Calculated properties

[DFT (r2SCAN)] Zn2NBr in Pna21: static k value = 20.8
[DFT (r2SCAN)] Sr5Ga2As in I4/mcm: logarithmic derivative of the magnetic moment with respect to volume = -0.14, bulk modulus = 29.2 GPa
[DFT (r2SCAN)] YFe4Sn6 in I-42m: V/N = 20.5 Å^3/atom
[r2SCAN+rVV10 with HSE06 band edges] P42/nmc Zn3P2(001) on Amm2 BaTiO3(100): valence band step from BaTiO3 to Zn3P2 = 3.00 eV, conduction band step from BaTiO3 to Zn3P2 = 0.652 eV
[hybrid DFT (HSE06)] C15H13AgN8O3 in P-1: calculated min. direct gap = 4.00 eV, calculated band gap in the presence of spin-orbit coupling = 3.93 eV
[DFT (PBEsol)] Ba2BiTaO6 in Pmm2, -3% [010] uniaxial strain, lateral dimensions fixed (remark: doubtful): me* = 1.23 m0
[PBEsol+D3(BJ)] CsGaH4 in F-43m: minimum optical phonon frequency ω_min at the Γ point (imaginary modes negative) = 91.35 1/cm, ε∞ (isotropic average) = 2.962, direction-averaged n(0) = 1.721, refractive index difference ne − no = 0.000
[DFT (r2SCAN)] CuAl2-type Fe2B: shear modulus G = 138 GPa
[hybrid DFT (HSE06)] MgZn3Ge4As8 in P1: minimum optical phonon frequency ω_min at the Γ point (imaginary modes negative) = 56.66 1/cm
[PET-MAD-S 1.6 (machine-learned potential)] Pb4ZnS4Te in Imm2: V/N = 33.3 Å^3/atom
[hybrid DFT (HSE06)] Pb2CdSnTe4 in R3m, -1.5% uniaxial strain along [0001], other dimensions held: σ_uniaxial (tensile > 0) = -0.986 GPa
[DFT (r2SCAN)] Ca2GaGe in P21/m: interband ε2 at 0.5 eV = 3.4, interband ε2 at 0.75 eV = 3.8, interband ε2 at 1 eV = 7.0, interband ε2 at 1.25 eV = 8.6, interband ε2 at 1.5 eV = 13, interband ε2 at 2 eV = 17
[r2SCAN+U] CaCuAs2O7 in P21/c: distance between the nearest arsenic and oxygen atoms = 1.66 angstrom, distance between the nearest copper and oxygen atoms = 1.94 angstrom, distance between the nearest calcium and oxygen atoms = 2.34 angstrom
[HSE03] Ti4ZnInC2 in P-6m2: density of states within about 0.2 eV of the Fermi energy = 0.437 states/eV per atom
[DFT (LDA)] B2AsN in P-4m2, (001) biaxial strain, ε = +0.5%: minimum optical phonon frequency ω_min at the Γ point (imaginary modes negative) = 312.3 1/cm
[DFT (r2SCAN)] BaAg2Al3 in C2/m: unscreened free-carrier plasma energy ħω_p = 3.99 eV, smallest eigenvalue of the unscreened plasma frequency tensor = 2.31 eV, lowest bulk plasmon energy = 10.63 eV, Q_LSP (−ε′/ε″) at 633 nm = 0.56, solar absorptance of an opaque sample = 34 %, T_vis of a 10 nm film = 25 %
[LAK] VRu in P4/nmm: V/N = 14.0 Å^3/atom [measured: VRu (Pm-3m): volume = 13.37 Å³/atom (diffraction)]
[DFT (r2SCAN)] CaLaCu in Cmcm: convex hull distance ΔE_hull = 19 meV/atom, cohesive energy (E_coh) = 3.39 eV/atom, density = 4.33 g/cc
[r2SCAN+rVV10] Bi2Se3 in P21/m, (100) slab, Se-terminated, with BiSe beneath, from the bulk band edges: surface ionization potential (IP) = 5.64 eV
[DFT (r2SCAN)] Co4ZnGa3 in P4/mmm: shear modulus G = 94.4 GPa, E-modulus = 236 GPa, lateral contraction ratio ν = 0.25, density = 9.05 g/cc, bulk modulus = 156 GPa, universal elastic anisotropy index = 0.62
[r2SCAN+rVV10] BaGe3Se4 in Pm: shear modulus G = 20.6 GPa, E-modulus = 51.3 GPa, lateral contraction ratio ν = 0.24, density = 5.30 g/cc, bulk modulus = 33.0 GPa, universal elastic anisotropy index = 0.79
[EAM (force field)] Mo4W5 in C2/m, (001) biaxial strain, ε = -1%: strain energy Es = 5.246 meV/atom, mean in-plane normal stress in the tension-positive convention = -5.340 GPa
[PET-MAD-S 1.6 (machine-learned potential)] ZrAl2Si in Cmcm: minimum optical phonon frequency ω_min at the Γ point (imaginary modes negative) = 103.5 1/cm
[DFT (r2SCAN)] ZrTiCu2Sn4 in P4mm: reflectance at 450 nm = 54 %, reflectance at 550 nm = 55 %, reflectance at 633 nm = 57 %, reflectance at 650 nm = 57 %